Calculated properties

zinc-blende GaP [F-43m], +1.2% biaxial strain in the (001) plane | GW (G0W0@PBE) | theoretical smallest direct gap 2.572 eV; vs measured: unstrained GaP (zincblende, F-43m): smallest direct gap = 2.78 eV (300 K)
Mg2Sb3AsO12 [Cmm2] | DFT (PBEsol) | theoretical smallest direct gap 1.046 eV
hexagonal diamond tin(10-10), slab thickness 11.9 Å, H-passivated | DFT (r2SCAN) | theoretical smallest direct gap 0.592 eV; vs measured: bulk Sn (α, Fd-3m): band gap = 0.0 eV (0 K)
ordered Na0.5Li0.5Cl0.5Br0.5 [R3m], at 1.5 GPa | GW (G0W0@PBE) | theoretical smallest direct gap 7.156 eV
potassium tetrabromoplatinate [P4/mmm], -2% (001) biaxial strain | DFT (r2SCAN) | theoretical smallest direct gap 1.722 eV
Y3Si6N11 [P4bm], at 6 GPa | DFT (PBEsol) | theoretical smallest direct gap 3.115 eV
ScAlN2 [R-3m], -0.8% biaxial strain in the (0001) plane | hybrid DFT (HSE06) | theoretical smallest direct gap 3.910 eV
B1 sodium fluoride, -2% [110] uniaxial strain | r2SCAN+D4 | theoretical smallest direct gap 7.451 eV; vs measured: unstrained NaF (Fm-3m): band gap = 11.5 eV
boron nitride [P-6m2], nanosheet, 3 monolayers | HSE06@PBE | theoretical smallest direct gap 5.986 eV; vs measured: BN (hexagonal (h-BN), P63/mmc): smallest direct gap = 6.45 eV (film, doped, 300 K, photocurrent excitation spectroscopy)
lithium hexafluoroarsenate [R-3], keeping the LiPF6 lattice | DFT (PBEsol) | theoretical smallest direct gap 5.473 eV
ZnTe [F-43m], +3% uniaxial strain along [111], other dimensions held | DFT (PBE) | theoretical smallest direct gap 0.927 eV; vs measured: unstrained ZnTe (sphalerite, F-43m): band gap = 2.2 eV
KNaTe [P4/nmm] | DFT (PBEsol) | theoretical smallest direct gap 1.962 eV
γ-YDS(010), slab thickness = 5.4 Å | rev-vdW-DF2 | theoretical smallest direct gap 3.643 eV
barium antimonate [P-31m] | DFT (PBEsol) | theoretical smallest direct gap 3.178 eV
BaHgO2 [R-3m], -1% (0001) biaxial strain | GW (G0W0@PBE) | theoretical smallest direct gap 4.463 eV
tetragonal lead monoxide, nanosheet, 3 monolayers | PBE0@PBE | theoretical smallest direct gap 3.717 eV; vs measured: bulk PbO (P4/nmm): smallest direct gap = 2.84 eV (300 K, optical absorption)
ScInSiGeO7 [P1] | DFT (PBE) | theoretical smallest direct gap 3.157 eV
CsYHgSe3(110) [Cmcm], slab thickness = 12.2 Å | DFT (PBEsol) | theoretical smallest direct gap 1.980 eV; vs measured: bulk CsYHgSe3 (orthorhombic, Cmcm): band gap = 2.54 eV (single crystal, (001) face, measured on (001) crystal face)
sodium yttrium sulfide [R-3m] | GW (G0W0@PBE) | theoretical smallest direct gap 4.549 eV
O3-NaScO2 | mBJ | theoretical smallest direct gap 6.125 eV
LaY2ScO6 [R3] | hybrid DFT (HSE06) | theoretical smallest direct gap 6.024 eV
zinc gallium selenide [I-4], keeping the ZnGa2S4 lattice | HSE06@PBE | theoretical smallest direct gap 2.666 eV; vs measured: unstrained ZnGa2Se4 (defect chalcopyrite, I-4): band gap = 2.2 eV (298 K, approximate)
KLiS [P4/nmm] | GW (G0W0@PBEsol) | theoretical smallest direct gap 4.838 eV
Si3Ge3N8 [Cc], +5.4% shear strain between [001] and [010] | HSE06+D3(BJ) | theoretical smallest direct gap 5.083 eV
tetragonal rutile stannic oxide, starting from the rutile prototype | GW (G0W0@PBE) | theoretical smallest direct gap 2.224 eV; vs measured: band gap = 3.5 eV (rutile)
ordered BaZr0.5Ti0.5O3 [Fm-3m], starting from the Fm-3m structure | revPBE | theoretical smallest direct gap 2.422 eV
CsInSe2 [I4/mcm] | DFT (LDA) | theoretical smallest direct gap 1.649 eV
zincite (zinc(II) oxide) | DFT (PBE) | theoretical smallest direct gap 0.893 eV; vs measured: band gap = 3.2 eV (bulk)
SnGeSi4 [I-4m2], +1.5% (001) biaxial strain | DFT (PBE) | theoretical smallest direct gap 0.253 eV
ordered Ge0.5Si0.5C [R3m], +2% (0001) biaxial strain | MS2 | theoretical smallest direct gap 2.408 eV
rutile germanium oxide [P4_2/mnm], at 6 GPa | GW (G0W0@PBE) | theoretical smallest direct gap 4.025 eV; vs measured: GeO2 (rutile, P42/mnm) at ambient pressure: optical gap = 5.35 eV (direct-allowed transition)
ordered Ga0.5Al0.5N [R3m], (0001) plane strained biaxially by +1.6%, remaining dimensions unchanged | DFT (PBEsol) | theoretical smallest direct gap 2.456 eV